Within LDA, SrCaAg2P2 [P-3m1] (remark: doubtful: it includes the strain energy of another functional's geometry) is found to have a formation energy of -0.80 eV/atom. MgCd2ZnSe4 [R3m] was studied in WC, where its formation energy equals -0.73 eV/atom. Within rVV10, Ta2WNb3 [Amm2] (remark: doubtful: it includes the strain energy of another functional's geometry) is found to have a formation energy of 0.00 eV/atom. Na2HOCl [P4mm] was studied in optB88-vdW, where its formation energy equals -1.78 eV/atom. MgSeO3 [Pnma] was studied in r2SCAN+rVV10, where its formation energy equals -1.81 eV/atom. In experiments on MgSeO3 (phase not stated), the formation enthalpy is -899.75 kJ/mol (298 K). TiRuAl3 [P3m1] was studied in HSE06 (remark: doubtful: it includes the strain energy of another functional's geometry), where its formation energy equals -0.50 eV/atom. Within r2SCAN, YMgCrS4 [Imma] is found to have a formation energy of -1.65 eV/atom. Within r2SCAN+rVV10, C9H17CoN6 [P-1] is found to have a formation energy of -0.10 eV/atom. Within r2SCAN+rVV10, In4SeS3 [P3m1] is found to have a formation energy of -0.68 eV/atom. Within PBEsol, zircon-type LuVO4 is found to have a formation energy of -3.04 eV/atom. Within r2SCAN, Cu2Au2In [C2/m] is found to have a formation energy of -0.07 eV/atom. Within revPBE, NaIn(TeO3)2 [Pbca] is found to have a formation energy of -1.18 eV/atom. CoZn [P4/mmm] was studied in RPA@PBEsol (remark: doubtful: it includes the strain energy of another functional's geometry), where its formation energy equals 0.03 eV/atom. Within PBEsol, Zr3RhAl3Sn2 [P-62m] is found to have a formation energy of -0.60 eV/atom. Within vdW-DF2, K2PtF6 [Fm-3m] is found to have a formation energy of -2.45 eV/atom. Experimentally, K2PtF6 (P-3m1) has a formation enthalpy of -2055 kJ/mol (at 298 K, by solution calorimetry). Fe4Si3Ge5 [C2] was studied in PBEsol, where its formation energy equals -0.15 eV/atom.